Calculated properties

Compound; Symmetry; Case; Theory; Remark; Result; experiment
Zn(0001) on TiN(110) (rock salt structure); -; -; r2SCAN+rVV10; -; "work of separation W_sep 2.22 J m-2; min(W_sep, 2γ_metal) 1.15 J m-2; Young contact angle θ_Y 0 deg; interfacial separation 2.24 Å"; -
NiErSrH₅; P2₁/m; -; r2SCAN; 4f levels left out; calculated E_g^dir 0.90 eV; -
Co₆WTa₅; Immm; -; SevenNet-l3i5 (machine-learned potential); -; minimum optical phonon frequency ω_min at the Γ point (imaginary modes negative) -66.11 1/cm; -
PaBr₃; P1̄; -; r2SCAN+rVV10; -; magnetic moment 0.50 μB/atom; -
NaCsTe; P4/nmm; -; HSE06+D3; -; volume per atom 37.1 Å^3/atom; -
ordered Mg₀.₂₅Cd₀.₇₅Te; P4̄3m; -; r2SCAN; signs depend on the cell's orientation; second harmonic generation (SHG) coefficient d14 42.9 pm/V; -
Sn₃ZnPt₄Sr₂; P4̄m2; -; r2SCAN; -; "hyperbolic window width 0.00 eV; interband ε_2 averaged over 800–2500 nm 37"; -
Pt₃Ir₂Ni₄; C2/m; -; r2SCAN; -; "net magnetization 0.57 T; degree of spin polarisation at the Fermi energy -49 %"; -
In₆Ba₄O₁₃; Iba2; -; r2SCAN; -; "elastic constant C44 51.3 GPa; elastic constant C55 46.2 GPa; elastic constant C66 54.0 GPa"; -
LaMgIn6; P4/mmm; -; r2SCAN; -; heat of formation -0.28 eV/atom; -
YBi₂S₄Cl; C2/m; at a pressure of 1.5 GPa; PBEsol; -; volume per atom 22.9 Å^3/atom; -
orthorhombic yttrium cobaltite; -; -; r2SCAN; -; volume per atom 10.2 Å^3/atom; -
YSeI; Pmmn; biaxial ε_∥ = -2%, (001) plane; MACE-MPA-0+D3(BJ) (machine-learned potential); -; minimum optical phonon frequency ω_min at the Γ point (imaginary modes negative) 40.51 1/cm; -
Ni₅MgP₃; Cmcm; -; r2SCAN; -; calculated electronic band gap 0.00 eV; -
Zn₂RuSc₂; I4/mmm; -; r2SCAN; -; "σ_abs/V for a small spherical nanoparticle in water at λ = 400–700 nm 14 μm²/μm³; σ_abs/V for a small spherical nanoparticle in water at λ = 700–1350 nm 3.6 μm²/μm³"; -
ordered In₀.₈Ga₀.₂As; Imm2; -; PBEsol; without LO-TO splitting; highest phonon wavenumber at q = 0 (without LO–TO splitting) 242 1/cm; In0.8Ga0.2As (alloy, F-43m): highest zone-centre phonon 250 cm⁻¹ (far-infrared reflectivity)
V₂CSn MAX phase; -; -; r2SCAN; -; minimum optical phonon frequency ω_min at the Γ point (imaginary modes negative) 74.68 1/cm; -
W2AuSe4; Fd-3m; -; PBEsol; -; heat of formation 0.10 eV/atom; -
Ag₂Ra₄O₇; P2₁/c; -; r2SCAN+U; -; four-phonon contribution to the total scattering rate of heat-carrying phonons at 300 K (BTE, r2SCAN+U) 10.0 %; -
ZrGeSb; P4/nmm; -; r2SCAN; -; "average linear TEC at T = 1000 K 11.5 ×10⁻⁶ K⁻¹; average linear TEC at T = 1300 K 11.6 ×10⁻⁶ K⁻¹"; -
Cd₄RbP₂As; R3̄m; biaxial ε_∥ = +1%, (0001) plane; LDA; -; calculated electronic band gap 0.00 eV; -
ordered Hg₀.₂Zn₀.₈Se; P2₁; -; a photovoltaic cell's simulation (drift-diffusion, with HSE06's gap and AMSET on r2SCAN's bands); -; "light-to-electricity conversion efficiency under the lamp 30.9 %; FF under lamp light 78 %; J_sc/P_in under the lamp 448 mA/W; open-circuit photovoltage under lamp light 0.88 V"; -
Ta3WMoB5O20; I41md; -; HSE06; the magnetic order is undecided; "site magnetic moment (max.) 0.56 μB; net magnetization 0.00 T; energy by which FM order is favored over the best competing order -39 meV per magnetic atom"; -
In₇Au₂Sr₃; R3̄m; -; r2SCAN; -; "avg. Bader vol. (Sr) 21.7 Å^3; avg. Bader vol. (Au) 27.2 Å^3; avg. Bader vol. (In) 28.7 Å^3"; -
PdBr₃F; C2/m; -; r2SCAN; -; "ε_2 at 0.5 eV excluding the intraband (Drude) term 3.6; ε_2 at 0.75 eV excluding the intraband (Drude) term 1.2; ε_2 at 1 eV excluding the intraband (Drude) term 2.2; ε_2 at 1.25 eV excluding the intraband (Drude) term 4.1; ε_2 at 1.5 eV excluding the intraband (Drude) term 7.0; ε_2 at 2 eV excluding the intraband (Drude) term 4.1"; -
Ti₂GdNaO₆; Pmn2₁; -; r2SCAN; -; net magnetization 0.73 T; -
PtMnBaO₆; P312; Hᵢ⁰ center, 27-atom supercell; PBEsol; -; "total spin moment m_s of the cell 4 μB; largest single-site spin moment (m_max) 1.929 μB"; -
C₄H₅N₃; Cmc2₁; -; r2SCAN+rVV10; -; "density of states effective mass for electrons 4.0 m0; effective density of states in the conduction band at 300 K 2e+20 per cm³; energy offset of the second conduction band from the first 0.29 eV; effective hole mass 24 m0; hole DOS effective mass 22 m0; effective density of states in the valence band at 300 K 2.6e+21 per cm³"; -
ZnIr₃; I4/mmm; Ga(Zn) center, 1/8 substitution; PET-OMAD-S (machine-learned potential); -; ΔE_sub -0.41 eV; -
Ir₃MnBa₂O₁₂; R3̄m; -; HSE06; -; calculated single-spin-channel band gap 0.51 eV; -
Cd₃LiTlO₄; Cm; with the lattice vectors of CsLiCd₃O₄; PBEsol; -; minimum optical phonon frequency ω_min at the Γ point (imaginary modes negative) -33.70 1/cm; -
titanite-type CaGe₂O₅; C2/c; Ge(Ca) center; r2SCAN with HSE06 band edges; further charges may be stable; "zero-phonon line energy E_ZPL for capture of an electron by the defect with charge +2 2.70 eV; reorganization energy for electron capture by the q = +2 defect 1.76 eV; average phonon energy ⟨ħω⟩ for electron trapping at a defect of charge +2 38 meV; lower bound on the Huang–Rhys factor S for electron capture in charge state +2 46.6; classical ΔE_b for nonradiative electron capture at charge +2 0.12 eV; peak photon energy emitted if electron capture by the +2 charge state is radiative 0.94 eV"; -